First-principles data

1. MgBeGe$_2$As$_4$ (space group I-4): PBEsol electron effective mass m* 0.19 m₀
2. ZnSbAsO4 (space group Pbam): r2SCAN+rVV10 density ρ 5.46 g/cm3, energy above the lowest-energy combination of other phases -8 meV per atom, E$_{coh}$ 4.19 eV/atom
3. KCoFe2Cl8 (space group P1): r2SCAN+U+rVV10 shifted to the HSE06 gap calculated excess of the optical onset over the energy gap 0.15 eV, direct-transition absorption onset at α = 10 × 10⁴ cm⁻¹ 3.03 eV, 589 nm absorption coefficient due to k-conserving transitions 0.00 per μm, theoretical maximum power conversion efficiency of a 0.5 μm thick solar cell from direct absorption 11.5 %
4. Ba2AlTe3O12 (space group R-3m): r2SCAN ε$_2$^inter(3 eV) 0.09, ε$_2$^inter(5 eV) 2.1
5. chalcopyrite magnesium silicon phosphide: an optimally tuned hybrid calculated band gap E$_g$ 2.19 eV [expt.: band gap = 2.34 eV (chalcopyrite, UV-vis-NIR transmittance)]
6. Sc5Ag2 (space group Ibam): r2SCAN principal component of the electric field gradient at the silver site 9.27 ×10²¹ V/m², η of the EFG at Ag 0.39
7. CaEuCu2Sb2 (space group P-3m1): r2SCAN average atomic basin volume of calcium from Bader analysis 14.5 Å^3, average atomic basin volume of europium from Bader analysis 21.0 Å^3, average atomic basin volume of copper from Bader analysis 19.1 Å^3, average atomic basin volume of antimony from Bader analysis 35.2 Å^3
8. SrCa3S4 (space group Cmmm), holes: r2SCAN+SOC Seebeck coefficient at 900 K and a carrier concentration of 1e+18 cm⁻³ 716 uV/K, Seebeck coefficient at 900 K and a carrier concentration of 1e+19 cm⁻³ 518 uV/K, Seebeck coefficient at 900 K and a carrier concentration of 1e+20 cm⁻³ 323 uV/K, Seebeck coefficient at 900 K and a carrier concentration of 1e+21 cm⁻³ 150 uV/K